- SrAs2O4 in C2/m: r2SCAN+rVV10 first-order pressure coefficient of the electronic gap -79.0 meV/GPa, calculated band-gap deformation potential dE_g/d ln V 1.81 eV, calculated derivative of the smallest direct gap with respect to ln V 1.24 eV, bulk modulus −V(∂P/∂V) 22.9 GPa
- C4H12N2O13Si6 in C2/c: r2SCAN+rVV10 first-order pressure coefficient of the electronic gap 68.2 meV/GPa, calculated band-gap deformation potential dE_g/d ln V -1.63 eV, calculated derivative of the smallest direct gap with respect to ln V -2.30 eV, bulk modulus −V(∂P/∂V) 23.9 GPa
- SrLaCrO4 in I4mm: r2SCAN+U first-order pressure coefficient of the electronic gap -31.0 meV/GPa, calculated band-gap deformation potential dE_g/d ln V 4.84 eV, calculated derivative of the smallest direct gap with respect to ln V 3.47 eV, slope of ln(magnetic moment) vs. ln(volume) 0.24, bulk modulus −V(∂P/∂V) 156 GPa
- Mn2SiSe4 in Pnma: DFT (r2SCAN) first-order pressure coefficient of the electronic gap -53.8 meV/GPa, calculated band-gap deformation potential dE_g/d ln V 2.76 eV, calculated derivative of the smallest direct gap with respect to ln V 2.76 eV, slope of ln(magnetic moment) vs. ln(volume) 0.16, bulk modulus −V(∂P/∂V) 51.4 GPa
- palladium diphosphide in C2/c: DFT (r2SCAN) first-order pressure coefficient of the electronic gap -24.6 meV/GPa, calculated band-gap deformation potential dE_g/d ln V 2.63 eV, calculated derivative of the smallest direct gap with respect to ln V 3.85 eV, bulk modulus −V(∂P/∂V) 107 GPa
- Ba2Ca2Bi3 in C2/m: r2SCAN+rVV10 first-order pressure coefficient of the electronic gap 56.4 meV/GPa, calculated band-gap deformation potential dE_g/d ln V -1.49 eV, calculated derivative of the smallest direct gap with respect to ln V -1.69 eV, bulk modulus −V(∂P/∂V) 26.5 GPa
- AgWSbO6 in P-31c: DFT (r2SCAN) first-order pressure coefficient of the electronic gap -73.7 meV/GPa, calculated band-gap deformation potential dE_g/d ln V 4.23 eV, calculated derivative of the smallest direct gap with respect to ln V 3.66 eV, bulk modulus −V(∂P/∂V) 57.3 GPa
- C9H11AlO2Se in P-1: r2SCAN+rVV10 first-order pressure coefficient of the electronic gap -188 meV/GPa, calculated band-gap deformation potential dE_g/d ln V 1.86 eV, calculated derivative of the smallest direct gap with respect to ln V 1.40 eV, bulk modulus −V(∂P/∂V) 9.9 GPa
- Na2SnGe2O6(OH)2 in P-1: DFT (r2SCAN) first-order pressure coefficient of the electronic gap 38.1 meV/GPa, calculated band-gap deformation potential dE_g/d ln V -2.37 eV, calculated derivative of the smallest direct gap with respect to ln V -2.65 eV, bulk modulus −V(∂P/∂V) 62.3 GPa
- CaYAuS3 in Cmcm: DFT (r2SCAN) first-order pressure coefficient of the electronic gap 10.1 meV/GPa, calculated band-gap deformation potential dE_g/d ln V -0.60 eV, calculated derivative of the smallest direct gap with respect to ln V -0.60 eV, bulk modulus −V(∂P/∂V) 59.7 GPa
- BeGeAsP in I212121: DFT (r2SCAN) first-order pressure coefficient of the electronic gap -19.9 meV/GPa, calculated band-gap deformation potential dE_g/d ln V 1.67 eV, calculated derivative of the smallest direct gap with respect to ln V 2.00 eV, bulk modulus −V(∂P/∂V) 83.8 GPa
- Ba2CoInO5 in P21: r2SCAN+U first-order pressure coefficient of the electronic gap -28.2 meV/GPa, calculated band-gap deformation potential dE_g/d ln V 2.14 eV, calculated derivative of the smallest direct gap with respect to ln V 2.17 eV, slope of ln(magnetic moment) vs. ln(volume) 0.10, bulk modulus −V(∂P/∂V) 75.7 GPa
- MgScGaS4 in Pnma: DFT (r2SCAN) first-order pressure coefficient of the electronic gap -28.6 meV/GPa, calculated band-gap deformation potential dE_g/d ln V 1.82 eV, calculated derivative of the smallest direct gap with respect to ln V 1.63 eV, bulk modulus −V(∂P/∂V) 63.9 GPa
- NaLi3(NH2)4 in I-4: DFT (r2SCAN) first-order pressure coefficient of the electronic gap 115 meV/GPa, calculated band-gap deformation potential dE_g/d ln V -2.60 eV, calculated derivative of the smallest direct gap with respect to ln V -2.79 eV, bulk modulus −V(∂P/∂V) 22.6 GPa
- SrYb2O4 in Pnma: DFT (r2SCAN) first-order pressure coefficient of the electronic gap -0.7 meV/GPa, calculated band-gap deformation potential dE_g/d ln V 0.09 eV, calculated derivative of the smallest direct gap with respect to ln V -0.13 eV, slope of ln(magnetic moment) vs. ln(volume) 0.01, bulk modulus −V(∂P/∂V) 128 GPa
- LiIn(IO3)4 in P-1: r2SCAN+rVV10 first-order pressure coefficient of the electronic gap -12.3 meV/GPa, calculated band-gap deformation potential dE_g/d ln V 0.48 eV, calculated derivative of the smallest direct gap with respect to ln V 0.26 eV, bulk modulus −V(∂P/∂V) 38.8 GPa
- ZrRuIrAl in F-43m: DFT (r2SCAN) first-order pressure coefficient of the electronic gap 6.1 meV/GPa, calculated band-gap deformation potential dE_g/d ln V -1.35 eV, calculated derivative of the smallest direct gap with respect to ln V -1.53 eV, bulk modulus −V(∂P/∂V) 220 GPa
- YAsOSe2 in P4/nmm: r2SCAN+rVV10 first-order pressure coefficient of the electronic gap -17.7 meV/GPa, calculated band-gap deformation potential dE_g/d ln V 1.07 eV, calculated derivative of the smallest direct gap with respect to ln V 0.95 eV, bulk modulus −V(∂P/∂V) 60.5 GPa
- tricalcium phosphate in Amm2: DFT (r2SCAN) first-order pressure coefficient of the electronic gap 46.8 meV/GPa, calculated band-gap deformation potential dE_g/d ln V -4.05 eV, calculated derivative of the smallest direct gap with respect to ln V -4.19 eV, bulk modulus −V(∂P/∂V) 86.7 GPa; vs observed: Ca3(PO4)2 (R-3m): bulk modulus 100.2 GPa (powder, 300 K, synchrotron XRD in diamond-anvil cell to 40 GPa)
- ZnNi2O4 in I41/amd: r2SCAN+U first-order pressure coefficient of the electronic gap 0.7 meV/GPa, calculated band-gap deformation potential dE_g/d ln V -0.13 eV, calculated derivative of the smallest direct gap with respect to ln V -0.42 eV, slope of ln(magnetic moment) vs. ln(volume) 1.07, bulk modulus −V(∂P/∂V) 182 GPa
- BaVO3 in P1: r2SCAN+U first-order pressure coefficient of the electronic gap -61.7 meV/GPa, calculated band-gap deformation potential dE_g/d ln V 7.45 eV, calculated derivative of the smallest direct gap with respect to ln V 6.86 eV, slope of ln(magnetic moment) vs. ln(volume) 0.28, bulk modulus −V(∂P/∂V) 121 GPa
- PN4H8I in P4/nbm: r2SCAN+rVV10 first-order pressure coefficient of the electronic gap 52.1 meV/GPa, calculated band-gap deformation potential dE_g/d ln V -0.57 eV, calculated derivative of the smallest direct gap with respect to ln V -0.57 eV, bulk modulus −V(∂P/∂V) 10.8 GPa
- Hg2Cd3SeS4 in I-4m2: r2SCAN+rVV10 first-order pressure coefficient of the electronic gap 27.8 meV/GPa, calculated band-gap deformation potential dE_g/d ln V -1.69 eV, calculated derivative of the smallest direct gap with respect to ln V -1.69 eV, bulk modulus −V(∂P/∂V) 60.8 GPa
- KNaS in Pnma: DFT (r2SCAN) first-order pressure coefficient of the electronic gap 160 meV/GPa, calculated band-gap deformation potential dE_g/d ln V -4.39 eV, calculated derivative of the smallest direct gap with respect to ln V -4.39 eV, bulk modulus −V(∂P/∂V) 27.4 GPa
- magnesium dititanate in C2/c: DFT (r2SCAN) first-order pressure coefficient of the electronic gap 11.6 meV/GPa, calculated band-gap deformation potential dE_g/d ln V -2.05 eV, calculated derivative of the smallest direct gap with respect to ln V -2.26 eV, bulk modulus −V(∂P/∂V) 176 GPa; vs observed: MgTi2O5 (karrooite (pseudobrookite type), Cmcm): bulk modulus 158 GPa (disordered cations, K' fixed at 4, high-pressure X-ray diffraction)
- LaBiO2S in P21/m: DFT (r2SCAN) first-order pressure coefficient of the electronic gap -2.7 meV/GPa, calculated band-gap deformation potential dE_g/d ln V 0.20 eV, calculated derivative of the smallest direct gap with respect to ln V -0.53 eV, bulk modulus −V(∂P/∂V) 73.2 GPa